Calculated properties

| Formula | Space group | Case | measured | Theory | Remark | Result |
|---|---|---|---|---|---|---|
| ScCuSi | P63mc | - | - | r²SCAN | - | volume-specific absorption cross-section σ_abs/V of a small sphere in H₂O (400–700 nm) 13 μm²/μm³; volume-specific absorption cross-section σ_abs/V of a small sphere in H₂O (700–1350 nm) 2.5 μm²/μm³ |
| MgIrSi | Pnma | - | - | r²SCAN | - | Ir 5d PDOS per atom integrated over occupied states 8.3; centroid of the occupied Ir 5d PDOS (E_F = 0) -3.50 eV; Si 3p PDOS per atom integrated over occupied states 3.2; centroid of the occupied Si 3p PDOS (E_F = 0) -4.34 eV |
| Sr2Sc2Sb2S | I4/mmm | - | - | r²SCAN+rVV10 | - | G-modulus 27.7 GPa; modulus of elasticity 71.0 GPa; Poisson coefficient 0.28; density 4.54 g/cm³; K 53.7 GPa; A^U 1.1 |
| ordered Ga0.5Al0.5BP2 | Amm2 | - | - | OFR2 | - | cell volume per atom 15.7 Å3/atom |
| pyrochlore neodymium iridate | - | - | ordered moment = 0.34 μB (pyrochlore, powder, for Ir) | HSE | 4f moments left out | largest sphere-integrated Ir moment magnitude 0.52 μ_B |
| ZrTiAgAu | P4mm | - | - | r²SCAN | - | principal component of the electric field gradient at the zirconium site 3.82 ×10²¹ V/m²; EFG asymmetry (Zr) 0.00; magnitude of the Zr quadrupole coupling constant 16.3 MHz; highest Zr NQR frequency 4.88 MHz; principal component of the electric field gradient at the titanium site 1.74 ×10²¹ V/m²; EFG asymmetry (Ti) 0.00 |
| LiB3C3N2 | Pnma | (001) surface | - | r²SCAN | - | VBM depth below vacuum 2.97 eV |
| face-centered cubic platinum | - | - | longitudinal speed of sound = 3.96 km/s (298 K), transverse speed of sound = 1.67 km/s (298 K), mean speed of sound = 1.933 km/s (Debye average of CRC Handbook measured speeds), Debye temperature = 240 K (low-temperature value) | r²SCAN | metallic, and in good metals electrons carry most of the heat | κ_e (Wiedemann–Franz, 300 K) 79 W/m-K; bulk-to-shear modulus ratio 5.41; speed of longitudinal sound waves 4.00 km s⁻¹; transverse sound velocity 1.54 km s⁻¹; average sound velocity 1.75 km s⁻¹; Debye temperature T_D 210 K; theoretical minimum κ_L 0.64 W/m-K |
| Au2Pb | Fd-3m | - | - | r²SCAN | - | colour parameter L* 81; CIELAB a* -1; CIE 1976 b* coordinate -2; chroma in the CIE L*a*b* colour space 3 |
| Nb4InC2P | P-6m2 | - | - | r²SCAN | - | partial DOS of Nb 4d states at E_F per eV and Nb atom 0.74; partial DOS of In 5s states at E_F per eV and In atom 0.042; partial DOS of In 5p states at E_F per eV and In atom 0.21; partial DOS of C 2p states at E_F per eV and C atom 0.11; partial DOS of P 3p states at E_F per eV and P atom 0.096 |
| ordered PbZr0.25Ti0.75O3 | I4mm | 4f core orbital of lead, reference: lead, in space group 225 | - | r²SCAN | - | E_B referred to the valence-band maximum (VBM) 136.67 eV; core-level shift (CLS) -0.23 eV; initial-state contribution to the binding energy shift -1.77 eV; final-state relaxation component of ΔBE 1.54 eV |
| ordered ZnTe0.75Se0.25 | P-43m | - | - | r²SCAN+rVV10 | - | nearest-neighbour bond length d(Zn–Se) 2.49 Å; nearest-neighbour bond length d(Zn–Te) 2.62 Å |
| WMn2 | P63/mmc | - | - | r²SCAN | - | maximum sphere-projected spin moment 2.66 μ_B; stabilization energy of the best altermagnetic state over the best competing magnetic state -61 meV per magnetic atom |
| I4/m Nb5Se4(110)/Fm-3m Cu(110) junction | - | - | - | r²SCAN+rVV10 | - | W_sep 1.73 J/m^2; minimum interfacial distance 2.27 Å; interfacial contact potential -0.80 eV |
| FeSn(PO4)2 | P21/m | temp. 300 K | - | r²SCAN+U | - | intragranular κ_lat along the a axis (grain size 100 nm) 3.6 W/m-K; intragrain lattice thermal conductivity along b for a grain size of 100 nm 4.2 W/m-K; phonon thermal conductivity in the c direction inside one 100 nm grain 3.0 W/m-K |
| orthorhombic perovskite strontium plutonate | - | - | - | r²SCAN | - | magnetization 0.59 T |